DFT results

Calculations on orthorhombic silicon disulfide (under biaxial strain of -2.4% in the (100) plane) with LDA yield a theoretical band gap of 2.31 eV. With DD-r²SCANH with spin-orbit coupling, we obtain for HgI6Pt2 in C2/m a theoretical band gap of 2.06 eV. With HSE06, we obtain for LiO5SiU in Cc a theoretical band gap of 4.00 eV. With r²SCANh, we obtain for cubic silver niobate a theoretical band gap of 2.58 eV. Experiment gives AgNbO3 (phase not stated) a band gap of 2.8 eV (approximate). Calculations on B1 silver bromide (under an applied pressure of 6 GPa) with GW (G₀W₀@PBE) yield a theoretical band gap of 1.71 eV. When AgBr (Fm-3m) at ambient pressure is measured, the band gap is 2.5 eV (powder, UV-vis diffuse reflectance). Calculations on the (001) anti-PbCl2-type cesium selenide surface (5.3 Å thin film) with PBEsol yield a theoretical band gap of 1.37 eV. With r²SCAN+rVV10, we obtain for Tl3HgBr5 in P4/mmm a theoretical band gap of 1.83 eV. With HSE06, we obtain for Lu4N2S3 in Pnnm a theoretical band gap of 2.15 eV.